First-principles data

We ran r2SCAN on CuMg2WO6 (P21/c) and found that its enthalpy of formation is -2.25 eV atom⁻¹.
We ran r2SCAN+rVV10 on C19H31ClN2O (P1) and found that its V_zz(O) is -15.0 ×10²¹ V/m², its η_Q(O) is 0.23, its magnitude of e²qQ/h at the O site is 9.29 MHz, its O NQR frequency ν_NQR (highest line) is 2.76 MHz, its V_zz(Cl) is 2.26 ×10²¹ V/m² and its η_Q(Cl) is 0.98.
We ran r2SCAN on a neutral Ag monovacancy (V(Ag)) in tetragonal BaAg2F8 (I422) (33-atom cell) and found that its net spin magnetisation per cell is 3 μB and its maximum atom-resolved spin moment is 0.726 μB.
We ran PET-OMat-S (machine-learned potential) on tetragonal SrMg6In2 (P4/mmm) and found that its frequency of the lowest Γ-point optical mode (negative values denote imaginary frequencies) is 60.49 cm-1.
When Pa-3 PdAs2(100) on P4/nmm SnO(001) is calculated with r2SCAN+rVV10, the minimum distance across the interface d_min is 2.58 angstrom and the interfacial dipole is 1.14 eV.
We ran HSE06 on tetragonal SrO2 (I4/mmm) and found that its calculated minimum direct band gap is 4.68 eV.
When free carriers (electrons) in cubic Zn4B6O12Se (I-43m) is calculated with HSE06+SOC, the Seebeck coefficient (1e+18 cm⁻³ doping, 600 K) is -490 uV/K, the Seebeck coefficient (1e+19 cm⁻³ doping, 600 K) is -295 uV/K and the Seebeck coefficient (1e+20 cm⁻³ doping, 600 K) is -122 uV/K.
We ran r2SCAN+rVV10 on tetragonal BaZnBiF (P4/nmm) and found that its imaginary part of the interband dielectric function at 0.5 eV is 0.04, its imaginary part of the interband dielectric function at 0.75 eV is 0.03, its imaginary part of the interband dielectric function at 1 eV is 0.11, its imaginary part of the interband dielectric function at 1.25 eV is 0.19, its imaginary part of the interband dielectric function at 1.5 eV is 0.50 and its imaginary part of the interband dielectric function at 2 eV is 3.1.
When delafossite CuAlO2 (R-3m) (+1% biaxial strain in the (10-10) plane) is calculated with PBEsol (remark: without LO-TO splitting), the highest optical phonon frequency at Γ is 732 cm-1. Experiment gives unstrained CuAlO2 (delafossite, R-3m) a highest zone-centre phonon of 767 cm⁻¹ (powder, Raman spectroscopy).
We ran r2SCAN on a random alloy of Mn0.722Pd0.278NiAs (P-62m) and found that its cell volume per atom is 13.7 Å3/atom.
When ScSbSeTe2 (C2/m) is calculated with rVV10, the cell volume per atom is 30.9 Å3/atom.
We ran HSE06+SOC on valence-band holes in tetragonal Al2SiSe (I-42d) and found that its Seebeck coefficient (1e+18 cm⁻³ doping, 900 K) is 762 uV/K, its Seebeck coefficient (1e+19 cm⁻³ doping, 900 K) is 564 uV/K, its Seebeck coefficient (1e+20 cm⁻³ doping, 900 K) is 367 uV/K and its Seebeck coefficient (1e+21 cm⁻³ doping, 900 K) is 177 uV/K.